Computed values

Compound & Space group & System & Theory & Remark & Result & lab value \\
\hline
Ba₂CuAgCd₂S₅ & Cm, no. 8 & - & MACE-MPA-0+D3(BJ) (machine-learned potential) & without LO-TO splitting & highest optical phonon frequency at Γ 292 1/cm & - \\
V₈N & P4₂/mnm, no. 136 & at T = 300 K & r²SCAN & metallic, and in good metals electrons carry most of the heat; the lattice part leaves out scattering by electrons, so may be too high & lattice contribution to the thermal conductivity along a within one grain of size 100 nm 17 W/m-K; phonon thermal conductivity in the b direction inside one 100 nm grain 17 W/m-K; c-axis lattice thermal conductivity of a single 100 nm grain 39 W/m-K & - \\
Ba8Pt4Sc3O18 & Pm-3m & - & r²SCAN & - & net spin moment with SOC 0.38 μB per formula unit & - \\
ZrTi₂ & Cmcm, no. 63 & - & r²SCAN & - & formation enthalpy 0.05 eV per atom & - \\
UPd2Si2 & I4/mmm & +3.6% biaxial strain in the (001) plane & MS1 & - & calculated energy band gap 0.00 eV & unstrained UPd2Si2 (ThCr2Si2 type, I4/mmm): band gap = 0 eV (a metal, no gap) \\
ordered Rb₀.₅Li₀.₅Br & Cmcm, no. 63 & (001) surface plane, outermost layer a half-occupied layer of RbLiBr, subsurface Br & r2SCAN+rVV10 & - & perpendicular relaxation of the outermost rubidium atoms away from the slab's central plane -0.40 Å; perpendicular relaxation of the outermost lithium atoms away from the slab's central plane -0.23 Å; perpendicular relaxation of the outermost bromine atoms away from the slab's central plane 0.11 Å & - \\
AlPSe₄ & P4̄2c, no. 112 & holes in the valence band & r2SCAN with spin–orbit coupling & - & Seebeck coefficient (1e+18 cm⁻³ doping, 300 K) 486 μV/K; Seebeck coefficient (1e+19 cm⁻³ doping, 300 K) 291 μV/K; Seebeck coefficient (1e+20 cm⁻³ doping, 300 K) 124 μV/K & - \\
BaFePtP2 & F222 & - & PBEsol+DMFT & - & largest screened d-shell local moment in the paramagnetic phase 0.926 μB; largest instantaneous d-shell moment m_inst 1.929 μB; quasi-particle mass in units of the bare band mass 1.880 & - \\
CsBa2Mn2F11 & I4/mmm & - & HSE & - & calculated energy band gap 3.70 eV & - \\
MnGa & R-3m & at 300 K & r²SCAN & - & third-order force as a percentage of the second-order force for classical thermal displacements 19; 100 × τ_4ph⁻¹/τ_total⁻¹ for heat-carrying modes 10; tunnelling contribution as a percentage of thermal conductivity 23 & - \\
CdPaPuO6 & P42nm & - & r2SCAN+U & - & magnetization M 0.33 μ_B/atom & - \\
Sm₃Si₆N₁₁ & P4bm, no. 100 & - & r²SCAN & - & maximum longitudinal piezoelectric coefficient e_33* 1.49 C/m2; maximum longitudinal piezoelectric strain coefficient 4.7 pC/N; largest shear piezoelectric strain coefficient 6.5 pC/N; magnitude of the piezoelectric charge constant under hydrostatic pressure 5.2 pC/N; largest longitudinal piezoelectric voltage constant 44.5 mV m/N; highest electromechanical coupling constant K² (thickness mode) 6.8 % & - \\
Ti2V2C3 & R3m & at 6 GPa & LAK & doubtful: the average over energy may be far from the value at the Fermi level itself, and can even change the other way & density of states within about 0.2 eV of the Fermi energy 0.373 states/eV per atom & - \\
CaPaAsO2 & I4mm & - & r2SCAN shifted to the HSE06 gap & - & calculated absorption threshold measured from the band-gap energy 0.14 eV; α at 589 nm (direct transitions only) 40 per μm; maximum theoretical PV efficiency for a 0.5-micrometer-thick absorber (direct absorption only) 21.9 % & - \\
Na₃MoO₃F₃ & R3, no. 146 & electron transport & r2SCAN with spin–orbit coupling & - & peak thermoelectric power factor per relaxation time at room temperature 5.9 ×10¹⁰ W/(m K² s); peak thermoelectric power factor per relaxation time at 600 K 8.4 ×10¹⁰ W/(m K² s); peak thermoelectric power factor per relaxation time at 900 K 7.9 ×10¹⁰ W/(m K² s) & - \\
TbCo₂P & Pnma, no. 62 & (021) surface plane, treated as non-magnetic & r²SCAN & - & surface energy σ 1.50 J m⁻² & - \\
Cs2UO4 & I4/mmm & +2.25% biaxial strain in the (001) plane & GGA-PBEsol & - & lowest ω_opt(Γ) (< 0 if imaginary) 62.43 1/cm; one-third of the trace of the high-frequency dielectric tensor 4.097; direction-averaged n(0) 2.024; optical birefringence (extraordinary minus ordinary) -0.251 & - \\
Cs₂GaVF₆ & R3̄m, no. 166 & - & r2SCAN+U & - & energy above the convex hull 103 meV/atom; mass per unit volume 4.55 g/cm³ & - \\
Sr₂CuN₂ & I4/mmm, no. 139 & - & optB86b-vdW & - & formation enthalpy -0.60 eV per atom & - \\
ZrCoRuAl & F-43m & - & r²SCAN & - & energy above the convex hull 22 meV/atom; cohesive energy (E_coh) 5.69 eV per atom; mass per unit volume 7.95 g/cm³ & - \\
monoclinic HfO2 & P21/c & Lu on Hf's site next to Zr on Hf's site & HSE & - & M_tot (q = +1) 2 μB; M_tot (q = 0) 1 μB; M_tot (q = -1) 0 μB & - \\
CePuAs₂ & P4/mmm, no. 123 & - & r2SCAN+rVV10 & - & absolute local spin moment on Ce including SOC 0.84 μB; absolute local spin moment on Pu including SOC 4.63 μB & - \\
La₄Si₂Sb & I4̄2d, no. 122 & - & r²SCAN & - & volume-normalised absorption cross-section of a small spherical particle in water over 400–700 nm 14 μm²/μm³; volume-normalised absorption cross-section of a small spherical particle in water over 700–1350 nm 5.8 μm²/μm³ & - \\
Sc₅Co₄Sb & P4/mmm, no. 123 & ferromagnetically ordered & GGA-PBEsol & - & V/N 16.2 Å³ per atom & - \\
InAu2Sb & Pm & - & LDA & doubtful: it includes the strain energy of another functional's geometry & formation enthalpy -0.14 eV per atom & - \\
Mn₂As₂O₇ (manganese(II) pyroarsenate) & C2/c, no. 15 & - & r2SCAN+U & - & V/N 12.7 Å³ per atom & Mn2As2O7 (C2/m): volume = 12.57 Å³/atom (295 K, diffraction) \\
w-aluminium nitride & - & under uniaxial strain of +2% in the [0001] direction & r²SCAN & - & mean transverse strain ε_trans -0.350 % & - \\
Fe₁₁Si₅ & Pm3̄m, no. 221 & - & GGA-PBEsol & - & V/N 10.4 Å³ per atom & - \\
Ta₃Mo₁₃ & Amm2, no. 38 & - & r²SCAN & - & mean Bader atomic volume of tantalum 14.9 Å³; mean Bader atomic volume of molybdenum 16.3 Å³ & - \\
NaCaF₄ & C2/m, no. 12 & - & r2SCAN shifted to the HSE06 gap & - & calculated absorption threshold measured from the band-gap energy 0.10 eV; photon energy hν at the 10 per micron onset of direct absorption 2.74 eV; α at 589 nm (direct transitions only) 0.00 per μm; maximum theoretical PV efficiency for a 0.5-micrometer-thick absorber (direct absorption only) 8.5 % & - \\
C₈H₁₈BBr₂NO₂ & P1̄, no. 2 & - & r2SCAN+rVV10 & - & VB1–VB2 splitting 0.05 eV & - \\
FeTa₂Te₆ & P2₁/m, no. 11 & - & r2SCAN+rVV10 & - & mass per unit volume 7.97 g/cm³; ΔE vs. competing phases 42 meV/atom; cohesive energy (E_coh) 4.35 eV per atom; DOS(E_F) 0.28 per eV per atom & - \\